Calculated properties

Q: What does DFT (r2SCAN) give for Re5Mo6Cs9O40 (P2) (nonmagnetic calculation)?
A: The calculated minimum direct band gap is 3.81 eV.

Task: estimate the DFT (r2SCAN) result for FeGe2 (I4/mcm).
Answer: calculated density 7.78 g/cm³, decomposition energy (negative if stable) 130 meV/atom, atomisation energy per atom 4.05 eV per atom and density of states at the Fermi energy 0.15 per eV per atom
As measured, it has a density of 7.7 g/cm³ (tetragonal).

Task: estimate the DFT (r2SCAN) result for AgF3 (R-3c).
Answer: calculated density 4.45 g/cm³

Q: What does DFT-PBEsol give for ZnMgSe2 (R-3m) (under +1.12% shear between [11-20] and [0001])?
A: The calculated Eg^dir is 0.582 eV.

Q: What does r2SCAN+U give for K2V4O11 (C2/m) (no spin)?
A: The formation energy per atom is -2.34 eV per atom.

Q: What does DFT-PBEsol give for AlB2N3 (I-4m2) (ε_biax = +0.8% in the (001) plane) (remark: doubtful)?
A: The orientationally averaged effective hole mass (harmonic average) is 0.792 mₑ.

Task: estimate the a learned potential, quasi-harmonic to first order, on a structure that the potential relaxed and DFT didn't result for PdYSi (Pnma).
Answer: αL (directional avg., 300 K, ML potential) 10.5 ppm/°C, average linear CTE (300–1000 K, MLIP) 10.9 ppm/°C, thermodynamic Grüneisen parameter at 300 K computed with a machine-learned interatomic potential 1.83, MLIP-predicted isochoric thermal pressure coefficient at 300 K 3.83 MPa/K, axial thermal expansivity along a at T = 300 K using a machine-learned force field 14.1 ppm/°C and αb (300 K, MLIP) 7.4 ppm/°C

Task: estimate the DFT-PBEsol result for CsCl-type YAu.
Answer: electronic density of states near the Fermi level (within about 0.2 eV) 0.607 states/eV per atom, Fermi velocity averaged over the Fermi surface 6.030 10⁵ m/s, direction-averaged Drude plasma frequency 5.366 eV and ρ × λ (directional average) 11.90 10⁻¹⁶ Ω m²

Task: estimate the HSE (33% exact exchange) defect energies in mass action result for Zn-doped AlSb (10^20.15 cm⁻³) grown at 900 °C with an anion share of 0.67.
Answer: log10 of the hole concentration in cm⁻³ 20.14 and supersaturation Δμ -0.0873 eV

Task: estimate the DFT-PBEsol result for Pt.
Answer: bulk resistivity at room temperature 8.3 μΩ·cm
When it is measured, the resistivity is 10.5 μΩ cm (polycrystal, 293 K, handbook value).

Q: What does r2SCAN+rVV10 give for CaCs2H4 (I4/mmm)?
A: The calculated density is 3.24 g/cm³, the decomposition energy (negative if stable) is -3 meV/atom and the atomisation energy per atom is 2.35 eV per atom.

Q: What does DFT-PBE give for Bi substituting for Ta in Ta2Nb3C5 (R-3m) (1 in 8)?
A: The electronic density of states near the Fermi level (within about 0.4 eV) is 0.324 states/eV per atom.

Q: What does DFT-PBEsol give for TiCsBr3 (P6_3/mmc)?
A: The formation energy per atom is -1.57 eV per atom.

Task: estimate the PET-OMAD-S (machine-learned potential) result for RhAl (R-3m).
Answer: VRH Poisson's ratio 0.278, aggregate compressional wave velocity VP 6.257 km/s, speed of sound (shear waves, polycrystal) 3.469 km/s and Debye temperature (elastic) 488.1 K

Task: estimate the DFT-PBE result for Ga2NP (Pmc2_1).
Answer: V/N 16.0 Å³ per atom

Q: What does phonons alone in r2SCAN, at 300 K give for B2 CdY (Pm-3m)?
A: The mean free path of conduction electrons at 300 K with the r2SCAN meta-GGA is 4.8 nm.

Q: What does DFT-PBEsol give for HfTaC2 (P4/mmm)?
A: The calculated density is 13.84 g/cm³, the average nearest-neighbor distance is 2.254 Å, the a is 3.195 Å, the lattice constant c is 4.509 Å and the ⟨dNN⟩ (Hf site, 6-fold coordination) is 2.258 Å.
In experiments on Ta0.5Hf0.5C (alloy, rock salt, Fm-3m), the density is 13.6 g/cm³ (X-ray diffraction).

Task: estimate the PET-OMat-S (machine-learned potential) result for RuNbN (P4/nmm).
Answer: formation energy per atom -0.56 eV per atom

Task: estimate the r2SCAN+rVV10 result for Tl3OBr (Pnma) (nonmagnetic calculation).
Answer: calculated density 8.34 g/cm³ and atomisation energy per atom 2.89 eV per atom

Task: estimate the vdW-DF-cx result for CaKF3 (Pm-3m).
Answer: magnetization M 0.00 μB per atom

Task: estimate the DFT (r2SCAN) result for RuCrSr2O5 (I4mm).
Answer: calculated density 5.74 g/cm³, decomposition energy (negative if stable) 214 meV/atom, atomisation energy per atom 5.30 eV per atom and density of states at the Fermi energy 0.07 per eV per atom

Q: What does DFT (r2SCAN) give for EuNbO3 (Imma)?
A: The G-modulus is 61 GPa and the E is 164 GPa.

Q: What does PET-OMAD-S (machine-learned potential) give for MoP (P-6m2) (-1% uniaxial strain along [11-20])?
A: The lowest zone-center optical phonon frequency (negative if imaginary) is 400.3 cm^-1.

Q: What does DFT-PBEsol give for RuTiCN (P3m1) (lattice parameters set to TiHfCN values)?
A: The average nearest-neighbor distance is 1.963 Å and the ⟨dNN⟩ (Ru site, 6-fold coordination) is 2.320 Å.

Task: estimate the DFT (r2SCAN) result for Fe (I4/mmm) (ε_biax = -1.5% in the (001) plane).
Answer: electronic density of states near the Fermi level (within about 0.4 eV) 1.012 states/eV per atom, maximum site-projected spin moment 2.357 μ_B, total energy per atom referenced to zero strain 3.004 meV/atom and average of the two in-plane principal stresses (tension taken as positive) -4.298 GPa
Measurements on unstrained Fe (γ, Fm-3m) find an ordered moment of 0.7 μB (for Fe, neutron diffraction).

Task: estimate the DFT (r2SCAN) result for AgCuS (P4/nmm).
Answer: calculated density 7.07 g/cm³, decomposition energy (negative if stable) 77 meV/atom, atomisation energy per atom 3.35 eV per atom and density of states at the Fermi energy 0.05 per eV per atom
Experimentally, AgCuS (stromeyerite, Cmcm) has a density of 6.26 g/cm³ (from X-ray cell).

Task: estimate the r2SCAN+rVV10 result for SnMnThN (P2_1/m).
Answer: calculated density 8.21 g/cm³, decomposition energy (negative if stable) 51 meV/atom, atomisation energy per atom 5.52 eV per atom and density of states at the Fermi energy 0.35 per eV per atom

Task: estimate the optB86b-vdW result for PdPtSn2 (P-3m1).
Answer: V/N 20.3 Å³ per atom

Q: What does r2SCANh give for GaCuGe2N4 (I-4)?
A: The magnetization M is 0.00 μB per atom.

Task: estimate the SevenNet-0 (machine-learned potential) result for WHfN (P3m1).
Answer: lowest zone-center optical phonon frequency (negative if imaginary) 86.15 cm^-1

Q: What does optB88-vdW give for YPS4 (I-4)?
A: The conduction-band effective mass is 1.55 mₑ.

Q: What does a symmetry test for polarity (on r2SCAN's structure) give for AuBi2PrO4 (P4/mmm)?
A: The intrinsic ferroelectric switching field Esw is 0.0 MV/cm.